CoI3 [C2/m, #12] was studied in DFT-HSE06, where its calculated Eg^dir equals 1.677 eV.

Within DFT-HSE06, NiCr(PO4)2 [P2_1/m, #11] is found to have a max. abs. magnetic moment per Cr atom (within atomic spheres) of 1.75 Bohr magnetons and a max. abs. magnetic moment per Ni atom (within atomic spheres) of 1.72 Bohr magnetons.

BiF5 [C2/c, #15] was studied in r2SCAN+rVV10, where its energy above the ground-state hull equals 7 meV per atom, its cohesive energy of the solid equals 3.14 eV atom⁻¹, its volumetric mass density equals 5.92 g cm⁻³ and its formation enthalpy with spin-orbit coupling equals -1.888 eV atom⁻¹. Experimentally, BiF5 (I4/m) has a density of 5400 kg/m³, or 5.4 g/cm³ (298 K).

the Rb3Mo2Cl9 (21-30) surface [P6_3/mmc, #194] was studied in r2SCAN+U+rVV10, where its γ_surf equals 0.2 J m-2.

CH3NH3PoI3 [Pm, #6] was studied in DFT-HSE06, where its bandgap calculated with spin–orbit coupling (SOC) equals 0.00 eV.

Within vdW-DF2, SrO [P6_3/mmc, #194] (remark: without LO-TO splitting) is found to have a highest Γ-point phonon frequency of 321 1/cm. Experimentally, SrO (Fm-3m) has a highest zone-centre phonon of 224 cm⁻¹.

Within r2SCAN+rVV10 and r2SCAN, Ba4OI6 [P63mc] is found to have a dimensionless Fröhlich coupling strength for electrons of 4.13, an Eb (electron polaron) of 85 meV, a Fröhlich electron-phonon coupling parameter for holes of 7.52 and an effective LO phonon energy ħω_LO of 19 meV.

Within DFT-r2SCAN, Ca3C3S [Cm] is found to have an energy above the ground-state hull of 119 meV per atom, a cohesive energy of the solid of 5.36 eV atom⁻¹ and a volumetric mass density of 2.40 g cm⁻³.

Mn2CoNi2PtAl2 [P-4m2] was studied in DFT-r2SCAN, where its calculated electronic band gap equals 0.0 eV.

BaLaBS4 [P2_1/m, #11] (at 300 K) was studied in DFT-r2SCAN, where its κL along a in a single 100 nm grain equals 0.62 W/mK, its intragranular κ_lat along the b axis (grain size 100 nm) equals 0.89 W/mK and its κL ∥ c (within one 100 nm grain) equals 0.81 W/mK.

Within DFT-HSE06, the Cu4Ga3AlSe8 (0 0 1) surface [P1, #1] (Cu-terminated, with Se, Cu, Se and Al beneath, from the bulk band edges) is found to have a VBM depth below vacuum of 5.7 eV.

Within DFT-r2SCAN, NiNb4C2S4 [P2/m, #10] is found to have a Fermi-level DOS projected onto Ni 3d orbitals (per eV per Ni atom) of 0.58, a Fermi-level DOS projected onto Nb 4d orbitals (per eV per Nb atom) of 0.46, a Fermi-level DOS projected onto C 2p orbitals (per eV per C atom) of 0.070 and a Fermi-level DOS projected onto S 3p orbitals (per eV per S atom) of 0.13.